Calculated properties

a-SiO2-B2O3-Y2O3 (23.8 mol% B2O3 and 8.6 mol% Y2O3, balance SiO2)
functional: r2SCAN+rVV10
remark: a learned potential made the glass
longitudinal wave velocity: 4.81 km s⁻¹
transverse sound velocity: 2.85 km s⁻¹

PbF2 (Fm-3m)
functional: DFT (PBE)
longitudinal wave velocity v_l: 3.58 km s⁻¹
transverse sound velocity: 1.73 km s⁻¹
Debye temp.: 221 K
lab value: longitudinal speed of sound = 3.407 km/s (fluorite, 298 K, Hill average of single-crystal elastic constants, resonance), transverse speed of sound = 1.7 km/s (fluorite, single crystal, 298 K, Hill average of single-crystal constants, resonance), Debye temperature = 219 K (cubic)

amorphous B60Li25Si15 oxide
functional: r2SCAN+rVV10
remark: a learned potential made the glass
longitudinal wave velocity: 5.37 km s⁻¹
transverse sound velocity: 3.06 km s⁻¹

a-Al2O3-P2O5-SiO2-B2O3 (26 mol% Al2O3, 18.7 mol% P2O5 and 17.9 mol% B2O3, balance SiO2)
functional: r2SCAN+rVV10
remark: a learned potential made the glass
longitudinal wave velocity: 5.51 km s⁻¹
transverse sound velocity: 3.22 km s⁻¹

Cr2AlC MAX phase (P63/mmc)
functional: rev-vdW-DF2
longitudinal wave velocity v_l: 8.17 km s⁻¹
transverse sound velocity: 4.99 km s⁻¹
Debye temp.: 738 K
lab value: longitudinal speed of sound = 8000 m/s (approximate, from two later studies), transverse speed of sound = 4.45 km/s (polycrystal, ultrasonic speeds of sound), Debye temperature = 648 K (211 MAX phase, calorimetric)

a-Si0.54B0.46OxNy (N/(N+O) = 0.1)
functional: r2SCAN+rVV10
remark: a learned potential made the glass
longitudinal wave velocity: 5.23 km s⁻¹
transverse sound velocity: 3.01 km s⁻¹